- MgZn2TeO6 (space group R3): G0W0 with spin-orbit coupling theoretical energy band gap 4.62 eV
- Na4Bi2Te (space group C2/m), wavelength: 633, thickness: 10: r2SCAN minimum plasma frequency over polarization directions 0.41 eV, optical reflectance for 633 nm light 45 %, plasmonic figure of merit −ε′/ε″ at 633 nm 0.11, lightness in CIE L*a*b* colour space 71, a* -1, b* component in CIE L*a*b* color space 12
- ZrIn3SiTe (space group P4/nmm): r2SCAN, for the best-conducting or the mean polarisation lowest plasmon energy for the electric field along the most conductive direction or averaged over directions 14.04 eV
- SrAlHO2 (space group Ima2): r2SCAN ε(0) 31.7
- Mg19Al6O28 (space group R-3m): r2SCANh theoretical energy band gap 6.56 eV
- ZnO, -2.25% (0001) biaxial strain: GW (G0W0 from PBE) theoretical energy band gap 2.00 eV [lab value: unstrained ZnO (P63mc): band gap 3.37 eV (powder, 10 K, photoluminescence)]
- BeWO4 (space group F-43m): LDA mean atomic volume 19.3 A^3/atom
- Eu2BS3Br (space group P21/m): r2SCAN+rVV10 mean atomic volume 22.9 A^3/atom
- MnV3(OH)12 (space group P1), element: V: PBEsol+U+V (U and V by linear response) fundamental gap from Hubbard-corrected PBEsol (PBEsol+U+V) 2.14 eV
- Li4OsTaO7 (space group P1): r2SCAN density ρ 6.59 g/cm^3, energy of cohesion 5.45 eV/atom
- shandite-type Ni3Sn2S2, -1.2% uniaxial deformation along [0001]: MACE-MPA-0 (machine-learned potential) mean atomic volume 16.4 A^3/atom [lab value: unstrained Ni3Sn2S2 (R-3m): volume 16.25 Å³/atom (diffraction)]
- Na2S (space group Fm-3m), pressurized to 4 GPa: GW (G0W0 from PBE) theoretical minimum direct band gap 4.704 eV
- LiCdVO4 (space group Cmcm): r2SCAN formation energy from the elements -2.24 eV/atom
- NbC (space group P63/mmc): PET-OMAD-S (machine-learned potential) mean atomic volume 10.9 A^3/atom [lab value: NbC (Fm-3m): volume 11.16 Å³/atom (diffraction)]
- YTaN3 (space group Pbam): HSE06 theoretical energy band gap 1.51 eV
- B32 LiIn: r2SCAN density ρ 5.08 g/cm^3, energy of cohesion 2.35 eV/atom, total DOS at the Fermi energy 0.16 per eV per atom [lab value: density 5.158 g/cm³ (single crystal, 293 K)]
- ordered BaZr0.5Ti0.5O3 (space group Fm-3m), +0.8% (110) biaxial strain: PBEsol ⟨ε∞⟩ 5.691, orientationally averaged refractive index in the long-wavelength limit 2.386
- MgBeO2 (space group P3121): r2SCAN theoretical energy band gap 5.76 eV
- YZrSe2 (space group R-3m): PBEsol density ρ 6.59 g/cm^3, total DOS at the Fermi energy 0.53 per eV per atom
- DySI (space group Pmmn): r2SCAN+D4 formation energy from the elements -2.09 eV/atom
- CuS (space group Cm): PBEsol square-wire resistivity ρ (w = 8 nm, T = 300 K) 31.0 μΩ-cm
- lacunar spinel AlMo4S8 (space group F-43m): r2SCAN density ρ 4.73 g/cm^3, decomposition energy ΔEd (compound minus competing phases) -27 meV per atom, energy of cohesion 4.81 eV/atom
- NbW3SSe7 (space group P3m1), neutral W-on-Se antisite (site 7 of 7), 36-atom cell: GFN1-xTB (tight binding) DOS within ~0.4 eV of EF 0.312 states/eV per atom
- TiNbMoRh (space group F-43m): r2SCAN lowest ω_opt(Γ) (< 0 if imaginary) 193.6 cm-1, electron-phonon coupling constant λ 0.277, mean free path of electrons at 300 K 12.77 nm
- ordered Sc0.5In0.25Al0.25N (space group R-3m): PET-OMAD-S (machine-learned potential) (remark: without LO-TO splitting) highest Γ-point phonon frequency 665 cm-1
- GeTiO3 (space group R-3), -3% (0001) biaxial strain: rev-vdW-DF2 hole effective mass (harmonic mean over directions) 0.575 mₑ, strain energy 20.98 meV per atom, mean in-plane normal stress in the tension-positive convention -7.927 GPa
- ordered ZrTa0.5Nb0.5B2 (space group Pmm2): r2SCAN density ρ 8.37 g/cm^3, decomposition energy ΔEd (compound minus competing phases) 49 meV per atom, energy of cohesion 7.10 eV/atom, total DOS at the Fermi energy 0.33 per eV per atom
- SnTe (space group Cmc21): r2SCAN+rVV10 mean atomic volume 32.3 A^3/atom [lab value: SnTe (Fm-3m): volume 31.45 Å³/atom (diffraction)]
- ordered Ta0.5Nb0.5P (space group Imm2), -3% (010) biaxial strain: PET-MAD-S 1.6 (machine-learned potential) lowest ω_opt(Γ) (< 0 if imaginary) 162.1 cm-1
- LiMgPt2Sb2 (space group R3m): r2SCAN total magnetic moment per atom 0.00 μB/atom
- DyTl (space group Pm-3m): r2SCAN (remark: 4f moments left out) total magnetic moment per atom 0.00 μB/atom
- Fe2NBr2 (space group I4/mmm): r2SCAN+rVV10 maximum local magnetic moment 3.14 μ_B, saturation magnetization 0.00 T, magnitude of the spin polarisation P at the Fermi energy 0.0 %, min(E_non-FM) − EFM -206 meV per magnetic atom